r²SCAN predicts that SnIrZr [P-62m] has a bulk modulus B0 of 172 GPa.

r2SCAN+rVV10 gives Cu2ReBr6 [P21/c] a bulk modulus B0 of 36 GPa.

r²SCAN gives ScGe (scandium monogermanide) [I41/amd] a bulk modulus B0 of 96 GPa.

r2SCAN+rVV10 predicts that Zn3Se2S [Cmc21] has a bulk modulus B0 of 72 GPa.

r²SCAN gives CoLaBN [P4/nmm] a bulk modulus B0 of 173 GPa.

r²SCAN predicts that IrNiZr [Imma] has a bulk modulus B0 of 224 GPa.

r2SCAN+rVV10 predicts that RuLa5Se4 [I4/m] has a bulk modulus B0 of 63 GPa.

r²SCAN predicts that Al3Y6O [Cmc21] has a bulk modulus B0 of 59 GPa.

PET-OMat-S+D3(BJ) (machine-learned potential) predicts that Hg2Zn3MgS2Se4 [Cm] has a bulk modulus B0 of 58 GPa.

r²SCAN predicts that BaTa2O11As2 [R-3m] has a bulk modulus B0 of 83 GPa.

r²SCAN predicts that BiSn2Pt3 [Cmcm] has a bulk modulus B0 of 133 GPa.

r2SCAN+rVV10 gives ZnSr2SbP [P21/m] a bulk modulus B0 of 39 GPa.

r²SCAN predicts that Sc2HfTaN4 [P2/m] has a bulk modulus B0 of 261 GPa.

r²SCAN predicts that Ba2ZrO4 [Pbam] has a bulk modulus B0 of 105 GPa.

r2SCAN+rVV10 gives Na2AuBi [Cmcm] a bulk modulus B0 of 28 GPa.

Stillinger-Weber (force field) gives Hg3Cd3Se5Te [P3m1] a bulk modulus B0 of 50 GPa.

GGA-PBEsol predicts that Pd3YO4 [Pm-3n] has a bulk modulus B0 of 198 GPa.

r2SCAN+U predicts that Ba2FeNbO6 (barium iron niobate) [P-3m1] has a bulk modulus B0 of 143 GPa.

r²SCAN gives Ti2Ni9Al [P4/mmm] a bulk modulus B0 of 211 GPa.

r2SCAN+rVV10 predicts that Sn5Se7 [C2/m] has a bulk modulus B0 of 36 GPa.

r²SCAN gives Ni5ScSb [P4/mmm] a bulk modulus B0 of 150 GPa.

GGA-PBEsol gives PtBa2Sb2 [C2/m] a bulk modulus B0 of 44 GPa.

r²SCAN predicts that V2O5 (vanadium pentoxide) [Cc] has a bulk modulus B0 of 33 GPa. Experimentally, V2O5 (Pmmn) has a bulk modulus of 50 GPa.

r2SCAN+rVV10 gives Bi5Sr8As [I-4] a bulk modulus B0 of 34 GPa.

r²SCAN gives Sr2Pd3GaAl4 [P-4m2] a bulk modulus B0 of 80 GPa.

EAM (force field) gives Au5Ta [P-62m] a bulk modulus B0 of 150 GPa.

r²SCAN gives Pd3Co2Fe [Cmmm] a bulk modulus B0 of 180 GPa.

r²SCAN gives CaPdAl2 [Cmcm] a bulk modulus B0 of 60 GPa.

r²SCAN predicts that Pd2NiCr [P4/mmm] has a bulk modulus B0 of 164 GPa.

GGA-PBEsol predicts that Cs5H3F2 [C2/m] has a bulk modulus B0 of 15 GPa.

PET-MAD-S 1.6 (machine-learned potential) predicts that LiCa2AgI6 [R3] has a bulk modulus B0 of 22 GPa.

SCAN gives skutterudite Ru4LaP12 a bulk modulus B0 of 177 GPa. As measured, it has a bulk modulus of 172 GPa (powder, high-pressure synchrotron XRD).